Calculated properties

Formula; Symmetry; System; experimental value; Theory; Remark; Result
a-Te-Sb (22 at.% Sb, balance Te); -; -; -; r²SCAN+rVV10; a learned potential made the glass; "phonon entropy S_ph (T = 300 K) 6.18 k_B per atom; vibrational zero-point energy 16.1 meV atom⁻¹"
Au1 Ru1; P4/nmm; -; -; PBEsol+DMFT; -; γ 4.712 mJ/(mol K²)
In7 Pt2 Pu1; I4/mmm; -; Sommerfeld coefficient = 250 mJ/(mol K²) (from 7 to 13 K, from the heat capacity, on a single crystal); DFT (r2SCAN); -; "energy above hull (E_hull) 87 meV atom⁻¹; cohesive energy per atom 3.61 eV atom⁻¹; electronic density of states at the Fermi level N(E_F) 0.65 per eV per atom; bare linear specific-heat coefficient γ_b 15.3 mJ/(mol K²); density ρ 10.13 g/cm³; spin-orbit-corrected formation energy per atom -0.456 eV atom⁻¹"
C1 Cr1 Mo2 N2; P-6m2; (11-20)-oriented surface, 4.2-Å-thick slab; -; PBEsol+DMFT; -; γ 15.594 mJ/(mol K²)
B1 Cr1; Cmcm; under +4.5% shear between [001] and [100]; -; PBEsol+DMFT; -; γ 4.100 mJ/(mol K²)
Al3 Pt1 Y1; P2_1/m; -; -; DFT (r2SCAN); -; "energy above hull (E_hull) 77 meV atom⁻¹; cohesive energy per atom 4.98 eV atom⁻¹; electronic density of states at the Fermi level N(E_F) 0.36 per eV per atom; bare linear specific-heat coefficient γ_b 4.20 mJ/(mol K²); density ρ 6.46 g/cm³; spin-orbit-corrected formation energy per atom -0.864 eV atom⁻¹"
Cu1 Hf1 Mg1 Ni1; F-43m; -; -; DFT (r2SCAN); -; "energy above hull (E_hull) 87 meV atom⁻¹; cohesive energy per atom 4.37 eV atom⁻¹; electronic density of states at the Fermi level N(E_F) 0.63 per eV per atom; bare linear specific-heat coefficient γ_b 5.92 mJ/(mol K²); density ρ 8.90 g/cm³; spin-orbit-corrected formation energy per atom -0.222 eV atom⁻¹"
Y4PdC2; Cmcm; -; -; DFT (r2SCAN); -; "energy above hull (E_hull) 79 meV atom⁻¹; cohesive energy per atom 5.61 eV atom⁻¹; electronic density of states at the Fermi level N(E_F) 0.64 per eV per atom; bare linear specific-heat coefficient γ_b 10.64 mJ/(mol K²); density ρ 5.65 g/cm³"
Au1 Ba1 F1 Se1; Cmme; -; -; DFT (r2SCAN); -; "isochoric molar heat capacity at 50 K 44.8 J/(mol K); isochoric molar heat capacity at 100 K 72.8 J/(mol K); isochoric molar heat capacity at 200 K 91.2 J/(mol K); isochoric molar heat capacity at 298 K 95.6 J/(mol K); isochoric molar heat capacity at 600 K 98.8 J/(mol K); isochoric molar heat capacity at 1000 K 99.2 J/(mol K)"
Ag2 Ba1 S4 V1; I222; -; -; DFT (r2SCAN); -; "energy above hull (E_hull) 26 meV atom⁻¹; cohesive energy per atom 4.10 eV atom⁻¹; electronic density of states at the Fermi level N(E_F) 0.20 per eV per atom; bare linear specific-heat coefficient γ_b 3.68 mJ/(mol K²); density ρ 4.68 g/cm³"
LaZnC; C2/m; -; -; a learned potential, harmonic, on a structure that the potential relaxed and DFT didn't; -; "edge ratio ν_high/ν_low of the lowest-lying vibrational band gap predicted by an ML potential (1 for a gapless spectrum) 1.25; zero-point energy from a machine-learned potential 46.7 meV atom⁻¹; S_vib (298 K, MLIP) 99.6 J/(mol K)"
orthorhombic PbCl2; -; P = 4 GPa; "PbCl2 (C23, Pnma) at ambient pressure: heat capacity = 77.1 J/(mol K) (298.15 K); PbCl2 (Pnma) at ambient pressure: linear thermal expansion coefficient = 31 10⁻⁶/K (293 to 393 K); PbCl2 (orthorhombic, Pnma) at ambient pressure: standard entropy = 136 J/(mol K)"; DFT-PBEsol; -; "lowest zone-centre optic mode frequency (negative when imaginary) 29.30 cm^-1; orientation-averaged linear thermal expansion coefficient α_L(300 K) 17.22 ×10⁻⁶ K⁻¹; average Grüneisen parameter at 300 K 1.640; isobaric heat capacity at 300 K 73.74 J/(mol K); entropy at 298.15 K 123.03 J/(mol K)"
PtAg2Au6; C2/m; -; -; DFT (r2SCAN); -; "energy above hull (E_hull) 22 meV atom⁻¹; cohesive energy per atom 3.58 eV atom⁻¹; electronic density of states at the Fermi level N(E_F) 0.29 per eV per atom; bare linear specific-heat coefficient γ_b 6.21 mJ/(mol K²); density ρ 17.13 g/cm³; spin-orbit-corrected formation energy per atom -0.031 eV atom⁻¹"
amorphous aluminum silicon hafnium tantalum oxide (Si/(Al+Si+Hf+Ta) = 0.21, Hf/(Al+Si+Hf+Ta) = 0.18, Ta/(Al+Si+Hf+Ta) = 0.18); -; -; -; r²SCAN+rVV10; a learned potential made the glass; "phonon entropy S_ph (T = 300 K) 1.96 k_B per atom; vibrational zero-point energy 85.7 meV atom⁻¹"
Mn3Ta2Se8; Pbam; -; -; DFT (r2SCAN); -; "energy above hull (E_hull) 63 meV atom⁻¹; cohesive energy per atom 4.34 eV atom⁻¹; electronic density of states at the Fermi level N(E_F) 0.20 per eV per atom; bare linear specific-heat coefficient γ_b 6.0 mJ/(mol K²); density ρ 6.36 g/cm³; spin-orbit-corrected formation energy per atom -0.815 eV atom⁻¹"
Al2 Au1 Ba2; C2/c; -; -; DFT (r2SCAN); -; "energy above hull (E_hull) 100 meV atom⁻¹; cohesive energy per atom 3.36 eV atom⁻¹; electronic density of states at the Fermi level N(E_F) 0.59 per eV per atom; bare linear specific-heat coefficient γ_b 7.00 mJ/(mol K²); density ρ 5.64 g/cm³; spin-orbit-corrected formation energy per atom -0.441 eV atom⁻¹"